| Crystal | Space group | System | Functional | Remark | Result | measured |
|---|---|---|---|---|---|---|
| rock-salt HfC | Fm-3m | +3% uniaxial strain along [001], other dimensions held | PET-OMAD-S (machine-learned potential) | - | strain energy per atom 15.85 meV per atom; uniaxial stress (+ tensile, − compressive) 13.29 GPa | - |
| Ba8 Hg2 I2 O7 | C222, No. 21 | - | r²SCAN | - | E_form -2.28 eV atom⁻¹ | - |
| Mg1 N3 Sc3 | Pm3̄m, No. 221 | - | PBE | - | V/N 12.9 Å³ per atom | - |
| Fe1 O4 Sb1 | Pnc2, No. 30 | - | a study of an altermagnet's splitting in HSE06 (with r2SCAN+U's k-mesh correction) | from a coarse k-mesh | HSE06-calculated average altermagnetic (AM) splitting of opposite-spin bands 0.040 eV | - |
| Li2 O6 Tc1 W1 | R3, No. 146 | transition: Néel | r2SCAN linear response | - | Curie-Weiss temperature from linear response -304 K; magnon band width W_mag (linear-response method) 40 meV; magnon velocity from linear response 27.5 km s⁻¹ | - |
| spinel ZnCr₂Se₄ | - | - | PBEsol | - | maximum local spin moment 3.027 μ_B | ordered moment 3.04 μB (for Cr, 1.5 K, powder neutron diffraction) |
| Ag2 Sr3 | R3̄, No. 148 | - | r2SCAN+rVV10 | - | E_form -0.21 eV atom⁻¹ | - |
| hcp Li | - | - | PBEsol | - | mean density of states in a window of roughly ±0.4 eV centred on EF 0.481 states/eV per atom | - |
| Pt3B | Cm | (001) surface | RPBE | - | RPBE dissociative adsorption energy of CH₄ (adjacent fragments) 0.94 eV | - |
| Bi1 In3 O9 Y2 | P6₃cm, No. 185 | temperature: 300 | r²SCAN | - | κL along the highest-κ direction at room temperature (r2SCAN, BTE) 6.68 W m-1 K-1; lattice contribution to the thermal conductivity at room temperature (directional average, single isotope per element, r2SCAN + BTE) 6.64 W m-1 K-1; four-phonon contribution to the total scattering rate of heat-carrying phonons at room temperature (BTE, r2SCAN) 7 %; phonon mean-free-path at a normalised accumulated thermal conductivity of 0.5 at room temperature (Peierls–Boltzmann equation, r²SCAN) 92.7 nm | - |
| BaGaSnBi | I4/mmm | - | r²SCAN | - | E_form -0.53 eV atom⁻¹ | - |
| nadorite (PbSbO₂Cl) | - | - | r²SCAN | - | V/N 19.0 Å³ per atom | volume 18.69 Å³/atom (diffraction) |
| SnO | Pmn21 | +1% uniaxial strain along [001] | PBE+D3(BJ) | - | directionally averaged hole effective mass (harmonic mean) 0.884 m0 | - |
| Bi2 O4 Zn1 | Cmmm, No. 65 | - | optB86b-vdW | - | crystal density 8.31 g/cm³; ΔE vs. competing phases 214 meV per atom; total density of states (TDOS) at EF 0.05 per eV per atom | - |
| TlSe-type TlInSe₂ | - | - | PBEsol | - | minimum optical phonon frequency ω_min at the Γ point (imaginary modes negative) 18.59 cm-1 | - |
| Be2 Ga2 La1 | I4/mmm, No. 139 | - | r²SCAN | - | 300 K resistivity of 8-nm-wide square nanowires calculated with the r²SCAN functional 33.2 micro-ohm cm | - |
| Br1 Cr1 O3 Sr2 | P4/nmm, No. 129 | - | r2SCAN+U+rVV10 | - | crystal density 5.13 g/cm³; ΔE vs. competing phases -27 meV per atom | - |
| Cu1 Se2 | Pnnm, No. 58 | - | PBEsol with the coupling to phonons | - | electronic specific heat coefficient γ 4.99 mJ/(mol K²) | - |
| cubic CdSe | F4̄3m, No. 216 | ε_biax = +1% in the (001) plane | HSEsol | - | calculated smallest valence-to-conduction band gap at the same k-point 1.377 eV | unstrained CdSe (sphalerite, F-43m): band gap 1.7 eV (300 K, direct) |
| Ca2 O6 Pt1 Rh1 | C2/m, No. 12 | - | r²SCAN | - | crystal density 7.00 g/cm³; ΔE vs. competing phases 0 meV per atom; cohesive energy (E_coh) 5.09 eV atom⁻¹ | - |
| PbSbO2I | I4mm | - | r2SCAN with spin-orbit coupling | - | VBM spin splitting (r2SCAN) 8 meV; CB-edge spin splitting Δc from r2SCAN 216 meV; αR (CBM, r2SCAN) 1.26 eV Å; fraction of the CBM spin texture along a single axis (r2SCAN) 50 %; valley splitting at the valence band maximum (r2SCAN) 8 meV | - |
| As3 Na1 Sn2 | Cmc2₁, No. 36 | - | PBEsol | - | crystal density 4.84 g/cm³ | - |
| Ca3 Sb3 Y1 | C2, No. 5 | - | r2SCAN with spin-orbit coupling | - | split-off energy Δ0 at the VBM in r²SCAN 0.587 eV; VBM spin splitting (r2SCAN) 11 meV; Rashba spin-orbit coupling strength at the top of the valence band in r2SCAN 0.43 eV Å; fraction of the valence-band-edge spin texture along a single axis (r2SCAN) 95 %; overall weight of one spin axis in the VB-edge spin texture with the r2SCAN meta-GGA 84 % | - |
| Ag1 Cl6 Lu1 Mg1 | P312, No. 149 | - | r2SCAN+rVV10 | - | electron effective mass m* 0.50 m0 | - |